DFT results

C40 TaSi2, Al as a dilute alloying solute | DFT (r2SCAN) (remark: it replaces Si) | heat of solution at saturation 0.03 eV | change of volume 2.8 Å³ per solute atom
LuBiO3 [Pnma] | DFT (r2SCAN) | rms displacement at 298 K (Lu, a) 0.069 Å | rms displacement at 298 K (Lu, b) 0.067 Å | rms displacement at 298 K (Lu, c) 0.069 Å | rms displacement at 298 K (Bi, a) 0.075 Å | rms displacement at 298 K (Bi, b) 0.088 Å | rms displacement at 298 K (Bi, c) 0.072 Å
TaV [P4/nmm], 4 + 4 superlattice | hybrid DFT (HSE06) | calculated band gap 0.00 eV
TlS3Cl [P-1] | r2SCAN+rVV10 | volume 26.2 Å³ per atom
Hf3SiO8 [I-42m], Si_i | r2SCAN with HSE06 band edges | zero phonon line (hole capture at charge -1) 4.57 eV | relaxation energy (hole capture at charge -1) 1.22 eV | mean phonon energy (hole capture at charge -1) 52 meV | lower bound on the Huang Rhys factor (hole capture at charge -1) 23.2 | classical barrier to nonradiative capture (hole capture at charge -1) 2.31 eV | emission peak if radiative (hole capture at charge -1) 3.35 eV
V5P2N [Pbam] | DFT (r2SCAN) | electrons per atom (filled shells, V 3d) 4.0 | band centre from the Fermi level (filled shells, V 3d) -2.37 eV | electrons per atom (filled shells, P 3p) 3.6 | band centre from the Fermi level (filled shells, P 3p) -5.23 eV | electrons per atom (filled shells, N 2p) 4.1 | band centre from the Fermi level (filled shells, N 2p) -6.16 eV
Rh/AlN(10-10) metal-semiconductor junction | DFT (r2SCAN) | interface energy 2.54 J/m²
YBi2O4Br [P4/mmm], valence-band holes | r2SCAN with spin–orbit coupling | highest power factor over relaxation time (300 K) 14 ×10¹⁰ W/(m K² s) | highest power factor over relaxation time (600 K) 38 ×10¹⁰ W/(m K² s) | highest power factor over relaxation time (900 K) 56 ×10¹⁰ W/(m K² s)
Ti2RuBe [P4/mmm], (114) facet | DFT (r2SCAN) | work function 3.74 eV
NaLiSn4Cl10 [I422] | rev-vdW-DF2 (remark: doubtful: it includes the strain energy of another functional's geometry) | energy of formation -1.30 eV per atom
Hf5MnCo4 [P4/mmm] | r2SCAN with spin–orbit coupling | orbital moments (spins along c, Mn) -0.004 μB | orbital moments (spins along a, Mn) 0.003 μB
Ca3In4Al2 [C2/m] | DFT (r2SCAN) | absorption of a small sphere in water (400 to 700 nm) 15 μm²/μm³ | absorption of a small sphere in water (700 to 1350 nm) 3.9 μm²/μm³
Cs2EuCl4 [I4/mmm] | r2SCAN+rVV10 | magnetisation 0.31 T
SrZn6Si2 [P4/mmm] | DFT (r2SCAN) | states at the Fermi level per eV per atom of its element (Sr 4d) 0.24 | states at the Fermi level per eV per atom of its element (Zn 3d) 0.007 | states at the Fermi level per eV per atom of its element (Si 3p) 0.21
SrCuF4 [Cmc21] | DFT (r2SCAN) | elastic constant (C11) 151 GPa | elastic constant (C12) 66.2 GPa | elastic constant (C13) 67.2 GPa | elastic constant (C22) 92.6 GPa | elastic constant (C23) 51.0 GPa | elastic constant (C33) 84.5 GPa
monoclinic Cu2SnS3, under an applied pressure of 6 GPa | HISS | volume 18.7 Å³ per atom [experiment: Cu2SnS3 (Cc) at ambient pressure: volume 20.06 Å³/atom (293 K, diffraction)]
LaRh2Bi2 [P21/m], (100) surface, ending in Bi over RhBi | DFT (r2SCAN) | outer atoms move out from slab middle (Bi) 0.13 Å
ZnMoF6 [C2/m] | hybrid DFT (HSE06) | sizes of the largest moments within atomic spheres (Mo) 1.09 μB
Sr2MnAs2 [Ibam] | r2SCAN+rVV10 | largest spin moment within a sphere 3.97 μB
La2PdAu3Zn4 [P-4m2] | DFT (r2SCAN) | field gradient Vzz (La) -1.78 ×10²¹ V/m² | field gradient's asymmetry (La) 0.78 | quadrupole coupling size (La) 8.87 MHz | highest NQR line (La) 1.78 MHz | field gradient Vzz (Pd) 8.77 ×10²¹ V/m² | field gradient's asymmetry (Pd) 0.00
Cs2CdTiS4 [Fddd] | r2SCAN+rVV10 | hole mass (along a) 0.90 m_e | hole mass (along c) 2.0 m_e | hole mass (along b) 6.5 m_e
Li2NbO2N [C2/c] | DFT (r2SCAN) | mean Bader charge (Li) 0.90 e | mean Bader charge (Nb) 2.65 e | mean Bader charge (O) -1.39 e | mean Bader charge (N) -1.66 e
rutile PbO2, (100) facet | DFT (r2SCAN) | surface energy 0.95 J/m²
stannite-type Cu2HgGeS4, Ge_Cu | r2SCAN with HSE06 band edges (remark: further charges may be stable) | unpaired electrons (charge +3) 0.00 | unpaired electrons (charge +2) 1 | unpaired electrons (charge +1) 0.00